{"formula": "InSbTe2", "sg": "R3m, No. 160", "xc": "r2SCAN+rVV10", "Cv (T = 50 K) [J/(mol K)]": 68.0, "Cv (T = 100 K) [J/(mol K)]": 89.6, "Cv (T = 200 K) [J/(mol K)]": 97.2, "Cv (T = 298 K) [J/(mol K)]": 98.4, "Cv (T = 600 K) [J/(mol K)]": 99.6, "Cv (T = 1000 K) [J/(mol K)]": 99.6}
{"formula": "Ca2MgPt2", "sg": "Immm, No. 71", "xc": "r²SCAN", "energy above hull (E_hull) [meV/atom]": 0.0, "cohesive energy Ec [eV per atom]": 4.38, "N(EF) [per eV per atom]": 0.41, "bare electronic specific heat coefficient γ [mJ/(mol K²)]": 4.85, "crystal density [g/cc]": 7.47, "E_form (SOC) [eV per atom]": -0.905}
{"formula": "IrNiW2", "sg": "P4/mmm, No. 123", "xc": "r²SCAN", "minimum optical phonon frequency ω_min at the Γ point (imaginary modes negative) [cm-1]": 110.5, "mean coefficient of linear thermal expansion at T = 300 K [10⁻⁶/K]": 6.843, "thermodynamic Grüneisen parameter γth at 300 K": 2.238, "constant-pressure heat capacity at 300 K [J/(mol K)]": 98.92, "entropy (298.15 K) [J/(mol K)]": 142.52}
{"formula": "AgO14P4Ru2", "sg": "P-1, No. 2", "xc": "r²SCAN", "energy above hull (E_hull) [meV/atom]": 0.0, "cohesive energy Ec [eV per atom]": 5.13, "N(EF) [per eV per atom]": 0.15, "bare electronic specific heat coefficient γ [mJ/(mol K²)]": 7.6, "crystal density [g/cc]": 4.23}
{"formula": "AlCa8Ga2", "sg": "C2/m, No. 12", "xc": "r²SCAN", "energy above hull (E_hull) [meV/atom]": 7, "cohesive energy Ec [eV per atom]": 2.65, "N(EF) [per eV per atom]": 0.28, "bare electronic specific heat coefficient γ [mJ/(mol K²)]": 7.3, "crystal density [g/cc]": 2.35}
{"formula": "CoRh2IrO8", "sg": "P2/m", "xc": "r2SCAN+U", "energy above hull (E_hull) [meV/atom]": 14, "N(EF) [per eV per atom]": 0.41, "bare electronic specific heat coefficient γ [mJ/(mol K²)]": 11.5, "crystal density [g/cc]": 8.07, "E_form (SOC) [eV per atom]": -1.060}
{"formula": "Pt2HfSn", "sg": "Cmcm", "xc": "r²SCAN", "energy above hull (E_hull) [meV/atom]": 119, "cohesive energy Ec [eV per atom]": 6.15, "N(EF) [per eV per atom]": 0.41, "bare electronic specific heat coefficient γ [mJ/(mol K²)]": 3.84, "crystal density [g/cc]": 15.15, "E_form (SOC) [eV per atom]": -0.882}
{"formula": "AgBa6I3Te2", "sg": "C2/m, No. 12", "xc": "r2SCAN+rVV10", "energy above hull (E_hull) [meV/atom]": 22, "cohesive energy Ec [eV per atom]": 3.69, "N(EF) [per eV per atom]": 0.32, "bare electronic specific heat coefficient γ [mJ/(mol K²)]": 8.9, "crystal density [g/cc]": 5.06, "E_form (SOC) [eV per atom]": -1.524}
{"formula": "V12CrGa3", "sg": "Pmmm", "xc": "r²SCAN", "energy above hull (E_hull) [meV/atom]": 30, "cohesive energy Ec [eV per atom]": 4.43, "N(EF) [per eV per atom]": 0.80, "bare electronic specific heat coefficient γ [mJ/(mol K²)]": 30.1, "crystal density [g/cc]": 6.78}
{"formula": "Cu3La4Rh", "sg": "Pmm2, No. 25", "xc": "PBEsol+DMFT", "electronic specific-heat coefficient γ [mJ/(mol K²)]": 15.696}
{"formula": "Ca3MgSc3Te8", "sg": "R-3m, No. 166", "xc": "r2SCAN+rVV10", "energy above hull (E_hull) [meV/atom]": 63, "cohesive energy Ec [eV per atom]": 4.27, "N(EF) [per eV per atom]": 0.28, "bare electronic specific heat coefficient γ [mJ/(mol K²)]": 10.1, "crystal density [g/cc]": 4.85, "E_form (SOC) [eV per atom]": -1.515}
{"formula": "ZrRuCoAl", "sg": "F-43m", "xc": "PBEsol+DMFT", "electronic specific-heat coefficient γ [mJ/(mol K²)]": 1.360}
{"formula": "BaH2Ni3O10V2", "sg": "R-3m, No. 166", "xc": "r2SCAN+U", "vibrational entropy at 50 K [J/(mol K)]": 36, "vibrational entropy at 100 K [J/(mol K)]": 101, "vibrational entropy at 200 K [J/(mol K)]": 234, "vibrational entropy at 298 K [J/(mol K)]": 344, "vibrational entropy at 600 K [J/(mol K)]": 590, "vibrational entropy at 1000 K [J/(mol K)]": 797}
{"formula": "Au2La3Si3", "sg": "Cmcm, No. 63", "xc": "r²SCAN", "energy above hull (E_hull) [meV/atom]": 48, "cohesive energy Ec [eV per atom]": 4.94, "N(EF) [per eV per atom]": 0.80, "bare electronic specific heat coefficient γ [mJ/(mol K²)]": 15.04, "crystal density [g/cc]": 7.68, "E_form (SOC) [eV per atom]": -0.881}
{"formula": "Sc5Mg2Ni2Au", "sg": "P4/mbm", "xc": "r²SCAN", "energy above hull (E_hull) [meV/atom]": 16, "cohesive energy Ec [eV per atom]": 4.03, "N(EF) [per eV per atom]": 0.63, "bare electronic specific heat coefficient γ [mJ/(mol K²)]": 14.8, "crystal density [g/cc]": 4.87, "E_form (SOC) [eV per atom]": -0.414}
{"formula": "non-crystalline aluminum silicon oxynitride (Al0.56Si0.44O0.79N0.62)", "xc": "r2SCAN+rVV10", "remark": "a learned potential made the glass", "vibrational entropy at 300 K [k_B per atom]": 1.43, "vibrational zero-point energy [meV/atom]": 100}
{"formula": "C4H14O6P2Sn", "sg": "P2_1/c, No. 14", "xc": "r2SCAN+rVV10", "Cv (T = 50 K) [J/(mol K)]": 76, "Cv (T = 100 K) [J/(mol K)]": 154, "Cv (T = 200 K) [J/(mol K)]": 235, "Cv (T = 298 K) [J/(mol K)]": 294, "Cv (T = 600 K) [J/(mol K)]": 432, "Cv (T = 1000 K) [J/(mol K)]": 526}
{"formula": "NbTiZn4", "sg": "Pmmm, No. 47", "xc": "r²SCAN", "energy above hull (E_hull) [meV/atom]": 102, "cohesive energy Ec [eV per atom]": 2.99, "N(EF) [per eV per atom]": 0.51, "bare electronic specific heat coefficient γ [mJ/(mol K²)]": 7.20, "crystal density [g/cc]": 7.37}
{"formula": "AgAl2Co2", "sg": "I4/mmm, No. 139", "xc": "PBEsol+DMFT", "electronic specific-heat coefficient γ [mJ/(mol K²)]": 35.425}
{"formula": "Ti3Si5", "sg": "P-62m", "xc": "PBEsol+DMFT", "electronic specific-heat coefficient γ [mJ/(mol K²)]": 11.024}
{"formula": "Zn3(BO3)(PO4)", "sg": "Cm", "xc": "r²SCAN", "Cv (T = 50 K) [J/(mol K)]": 34, "Cv (T = 100 K) [J/(mol K)]": 89, "Cv (T = 200 K) [J/(mol K)]": 160, "Cv (T = 298 K) [J/(mol K)]": 202, "Cv (T = 600 K) [J/(mol K)]": 260, "Cv (T = 1000 K) [J/(mol K)]": 283}
{"formula": "In2Ni6SbSn3", "sg": "Pmm2, No. 25", "xc": "PBEsol+DMFT", "electronic specific-heat coefficient γ [mJ/(mol K²)]": 17.80}
{"formula": "C2SY4Zn", "sg": "P-6m2, No. 187", "xc": "r²SCAN", "energy above hull (E_hull) [meV/atom]": 79, "cohesive energy Ec [eV per atom]": 5.43, "N(EF) [per eV per atom]": 0.13, "bare electronic specific heat coefficient γ [mJ/(mol K²)]": 2.48, "crystal density [g/cc]": 4.89}
{"formula": "B4CrMg", "sg": "P6/mmm, No. 191", "xc": "r²SCAN", "cohesive energy Ec [eV per atom]": 5.27, "N(EF) [per eV per atom]": 0.28, "bare electronic specific heat coefficient γ [mJ/(mol K²)]": 3.96, "crystal density [g/cc]": 3.79}
{"formula": "GaAs", "sg": "Cmc21", "xc": "r²SCAN", "mean coefficient of linear thermal expansion at T = 300 K [10⁻⁶/K]": 5.779, "thermodynamic Grüneisen parameter γth at 300 K": 0.742, "constant-pressure heat capacity at 300 K [J/(mol K)]": 46.54, "entropy (298.15 K) [J/(mol K)]": 64.64, "measured": "Ga0.5As0.5 (alloy, F-43m): standard entropy 32.09 J/(mol K) (298 K, handbook value); GaAs (F-43m): Grüneisen parameter 0.72 (298 K), heat capacity 50.8 J/(mol K) (300 K); GaAs (cubic, F-43m): linear thermal expansion coefficient 5.9 10⁻⁶/K"}
{"formula": "NbZr2CN2", "sg": "Imm2", "case": "on the lattice of HfZr2CN2", "xc": "PBEsol+DMFT", "electronic specific-heat coefficient γ [mJ/(mol K²)]": 4.998}
{"formula": "Ge4La2Rh3Zn", "sg": "P-4m2, No. 115", "xc": "r²SCAN", "energy above hull (E_hull) [meV/atom]": 45, "cohesive energy Ec [eV per atom]": 4.94, "N(EF) [per eV per atom]": 0.54, "bare electronic specific heat coefficient γ [mJ/(mol K²)]": 12.8, "crystal density [g/cc]": 8.27}
{"formula": "Mo2Pd6Pt", "sg": "C2/m, No. 12", "xc": "r²SCAN", "energy above hull (E_hull) [meV/atom]": 50, "cohesive energy Ec [eV per atom]": 4.71, "N(EF) [per eV per atom]": 0.88, "bare electronic specific heat coefficient γ [mJ/(mol K²)]": 18.72, "crystal density [g/cc]": 12.66, "E_form (SOC) [eV per atom]": -0.095}
{"formula": "Mo6Ni7", "sg": "R-3m, No. 166", "case": "+2% uniaxial strain along [1-100]", "xc": "PBEsol+DMFT", "electronic specific-heat coefficient γ [mJ/(mol K²)]": 53.61}
{"formula": "non-crystalline silicon-nitrogen (92 at.% Si and 8 at.% N, ρ = 2.439 g/cm³)", "xc": "r2SCAN+rVV10", "remark": "a learned potential made the glass", "vibrational entropy at 300 K [k_B per atom]": 2.33, "vibrational zero-point energy [meV/atom]": 64.9}
{"formula": "BiInSe3", "sg": "R3m, No. 160", "xc": "r2SCAN+rVV10", "Cv (T = 50 K) [J/(mol K)]": 60.5, "Cv (T = 100 K) [J/(mol K)]": 98.5, "Cv (T = 200 K) [J/(mol K)]": 117.0, "Cv (T = 298 K) [J/(mol K)]": 121.0, "Cv (T = 600 K) [J/(mol K)]": 124.0, "Cv (T = 1000 K) [J/(mol K)]": 124.5}
{"formula": "MgNSc3", "sg": "Pm-3m, No. 221", "xc": "PET-OMAD-S (machine-learned potential)", "minimum optical phonon frequency ω_min at the Γ point (imaginary modes negative) [cm-1]": 200.4, "mean coefficient of linear thermal expansion at T = 300 K [10⁻⁶/K]": 7.327, "thermodynamic Grüneisen parameter γth at 300 K": 1.006, "constant-pressure heat capacity at 300 K [J/(mol K)]": 110.05, "entropy (298.15 K) [J/(mol K)]": 119.15}